Simulation summary

We ran r²SCAN on Mg3Ti2TaN6 (space group C2/m, #12) and found that its stiffness matrix element C44 is 154 GPa, its stiffness matrix element C55 is 190 GPa, its stiffness matrix element C66 is 178 GPa, its stiffness matrix element C15 is -2.7 GPa, its stiffness matrix element C25 is 11.4 GPa and its stiffness matrix element C35 is 29.7 GPa. We ran r²SCAN on SrCa2MoN4 (space group Pmn21, #31) (at 2 GPa) (remark: doubtful) and found that its harmonic mean of the directional hole effective masses is 1.861 mₑ. When Ba3HgN2O (space group P4/mmm) is calculated with PBEsol+SOC (remark: doubtful: the gap is so narrow that the bands may be crossed or inverted), the calculated smallest direct gap is 0.113 eV. In the lab, Sn2S3 (Pnma) shows a = 8.864, b = 3.747, c = 14.02 Å (diffraction, on the paper's own axes). In the lab, unstrained Sn2S3 (ottemannite, Pnma) shows a density of 4.87 g/cm³ (synthetic). When ottemannite ditin trisulfide (space group Pnma, #62) (-1% biaxial strain in the (001) plane) is calculated with r2SCAN+rVV10, the a is 8.882 angstrom, the lattice parameter b is 3.722 angstrom, the unit-cell edge length c is 14.24 angstrom, the density is 4.708 g/cm^3, the mean nearest-neighbor separation is 2.558 angstrom and the shortest Sn–neighbor distance in the first coordination shell is 2.513 angstrom. We ran r2SCAN with HSE06 band edges on a C-on-N substitution (CN) in Ga3AlN4 (space group Cm, #8) (site 2a at 0.44 0 0.77) and found that its no-phonon line energy for electron trapping by the defect in charge state 0 is 2.51 eV, its structural relaxation energy after a defect of charge 0 captures an electron is 0.50 eV, its mean phonon energy ħω for electron capture at q = 0 is 61 meV, its lower bound on the HR factor for electron capture at charge 0 is 8.1 and its PL peak position for radiative electron capture by the 0 charge state is 2.01 eV. We ran a dielectric-dependent hybrid + SOC on the interface of BaSnO3 with BaSn0.75Ti0.25O3 on a (001) BaSnO3 substrate (remark: this method failed a lab check: barrier for electrons) and found that its conduction band offset (BaSn0.75Ti0.25O3 relative to BaSnO3) is 1.322 eV. We ran r2SCAN+rVV10 on C16H22N4NiO10S2 (space group P-1, #2) and found that its absolute value of eQV_zz/h at the sulfur nucleus is 1.87 MHz and its highest S NQR frequency is 1.08 MHz. Experimentally, C12H12S4 (P21/c) at ambient pressure has a volume of 10.66 Å³/atom (296 K, diffraction). When C12H12S4 (space group P21/c, #14) (at 6 GPa) is calculated with r2SCAN+D3(BJ), the V/N is 8.2 Å³/atom. We ran r2SCAN with HSE06 band edges on an O-site vacancy (VO) in Mg2Ge3O8 (space group C2/m, #12) (site 8j at 0.11 0.23 0.87, in the growth that favours it most) (remark: further charges may be stable) and found that its formation energy for EF in the middle of the band gap is 1.49 eV. When MgLaAl2 (space group P4/mmm, #123) is calculated with GGA-PBEsol, the density of states within about 0.2 eV of the Fermi energy is 0.472 states/eV per atom, the Hill shear modulus is 42.38 GPa, the Young's modulus (Voigt–Reuss–Hill average) is 101.8 GPa, the single-crystal elastic constant C11 is 102.0 GPa, the single-crystal elastic constant C12 is 21.30 GPa and the single-crystal elastic constant C13 is 39.01 GPa. We ran r²SCAN on AuRhF6 (space group R-3, #148) (at 300 K) and found that its median heat-carrier MFP is 22 nm, its thermal-conductivity-weighted median phonon group velocity is 2.6 km/s and its median heat-carrier lifetime is 9.0 ps. When MgV2N3 (space group P63/mcm, #193) is calculated with r²SCAN (remark: the magnetic order is undecided), the magnetic moment is 0.01 Bohr magnetons per atom.